Within r2SCAN, Al3PtLa2CaGe2 in Amm2, no. 38 is found to have a unscreened plasma energy of free electrons of 2.54 eV, a least unscreened plasma energy over polarisations of 2.32 eV, a lowest plasmon of 13.87 eV, a sunlight absorbed by an opaque piece of 48 %, a daylight through a 10 nm film of 19 % and a width of hyperbolic range of 0.00 eV.
Within r2SCAN with HSE06 band edges, Li on Zn's site in ZnO in F-43m (remark: further charges may be stable) is found to have a transition level above valence band (0/-1) of 0.13 eV and a transition level below conduction band (0/-1) of 2.28 eV. As measured, ZnO (P63mc) has a defect level above the valence band of 300 meV (for Li, acceptor, Li on Zn site, approximate) and a defect level above the valence band of 0.65 eV (for Li, acceptor, -/0, Li on Zn site, uncertainty 0.10 eV, photoluminescence thermal quenching).
In2Zn2S5 in R3m, no. 160 (-2.25% biaxial (11-20) strain at constant perpendicular cell length) was studied in rev-vdW-DF2, where its energy relative to the unstrained cell equals 10.25 meV/atom and its mean in-plane stress, positive in tension equals -3.302 GPa.
Within derived from AMSET without the carriers' screening of phonons (r2SCAN's bands fitted to HSE06's, with spin-orbit coupling), and from the phonons' Boltzmann equation (r2SCAN+rVV10), Mg3BiSb5 in I212121 is found to have a peak figure of merit with electrons at 900 K for the lattice scaled from 300 K of 3.00.
Within HSE06 + spin-orbit coupling, holes in Ba2ZnS3 in Pnma is found to have a highest power factor over relaxation time (300 K) of 5.8 ×10¹⁰ W/(m K² s), a highest power factor over relaxation time (600 K) of 11 ×10¹⁰ W/(m K² s) and a highest power factor over relaxation time (900 K) of 15 ×10¹⁰ W/(m K² s).
FeKB3As in I4/mmm, no. 139 (double counting: fixed, bands: r2scan, kelvin: 600) was studied in r2SCAN+DMFT at 600 K with a fixed double counting, paramagnetic, where its paramagnet's gap by DMFT equals 0.0 eV, its paramagnet's largest lasting local moment along one axis by DMFT equals 2.13 μB and its largest instantaneous local moment along one axis by DMFT equals 2.55 μB.
Within r2SCAN, Ti3H5O in P-3m1 is found to have a calculated band gap of 0.0 eV.
Within AM05, T′-La2CuO4 in I4/mmm (+3% biaxial strain in the (110) plane) is found to have a density of states within about 0.2 eV of the Fermi level of 0.137 states/eV per atom.
Within PBEsol, Co4NiPt in P21/m (4 + 4 superlattice) is found to have a volume of 11 Å³/atom.
Holes in TaLu3O7 in C2221, no. 20 was studied in HSE06 + spin-orbit coupling, where its highest power factor over relaxation time (with a coefficient of at least 100 microvolt per K, 300 K) equals 6.8 ×10¹⁰ W/(m K² s).
cadmium monosulfide in R3m, no. 160 (at a temperature of 300 K) was studied in r2SCAN+rVV10, where its cubic forces at classical thermal displacements percent of harmonic equals 24, its four phonon percent of heat carrying phonons scattering equals 37 and its tunnelling percent of conductivity equals 2.
Cs3RbPb5PoC4O12F4 in R3m, no. 160 was studied in r2SCAN, where its energy of formation equals -1.8 eV/atom.
Within r2SCAN, BiLuSr2O6 in C2/m, no. 12 is found to have a static permittivity of 23.
Within r2SCAN, the Ni3Ge/β-Ga2O3(001) contact is found to have an interface energy of 2.07 J/m².
Ti4ZnC2 in Cmcm was studied in r2SCAN, where its resistivity times mean free path along worst axis equals 29.5 ×10⁻¹⁶ Ω m².
Cd3STe2 in Imm2 (-2% biaxial strain in the (001) plane) was studied in PBEsol, where its lowest optical phonon at the zone centre (negative if imaginary) equals 28.69 cm⁻¹.
Within r2SCAN+rVV10, CuSnP in P3m1 is found to have a density of 6.35 g/cm³, an energy above competing phases of 55 meV/atom, a cohesive energy of 3.76 eV/atom and a states at Fermi level of 0.35 per eV per atom.
Within r2SCAN, Ga2NiHf6 in P-62m, no. 189 is found to have a density of 12.21 g/cm³, an energy above competing phases of -3 meV/atom, a cohesive energy of 5.81 eV/atom and a states at Fermi level of 0.86 per eV per atom.
Within r2SCAN, Cu2Sb-type manganese aluminum germanide in P4/nmm, no. 129 is found to have a mean Bader basin volume (Mn) of 12.8 Å³, a mean Bader basin volume (Al) of 8.4 Å³ and a mean Bader basin volume (Ge) of 23.3 Å³.
Within PET-OMat-S (machine-learned potential), MoN in P63/mmc (+0.8% uniaxial strain along [1-100]) is found to have a volume of 10 Å³/atom. In experiments on unstrained MoN (P63mc), the volume is 10.01 Å³/atom (diffraction).
N on S's site in AgMg2InS4 in I-42m (in the growth that favours it most) was studied in r2SCAN with HSE06 band edges, where its formation energy with Fermi level in mid gap equals 3.41 eV.
Within r2SCAN+rVV10, Ga2SrTe2Se2 in Cccm, no. 66 is found to have a gap slope with pressure of -41.4 meV/GPa, a calculated gap slope with log volume of 1.29 eV, a calculated least direct gap slope with log volume of 0.64 eV and a hydrostatic bulk modulus of 31.1 GPa.
Within r2SCAN, Sn2Pd6As in P-62m, no. 189 is found to have a unscreened plasma energy of free electrons of 4.26 eV, a lowest plasmon of 14.27 eV, a plasmonic quality −ε1/ε2 at 633 nm of 0.26, a sunlight absorbed by an opaque piece of 40 %, a daylight through a 10 nm film of 22 % and a width of hyperbolic range of 0.00 eV.
NiYAs in P63/mmc, no. 194 was studied in r2SCAN, where its lowest optical phonon at the zone centre (negative if imaginary) equals 79.75 cm⁻¹.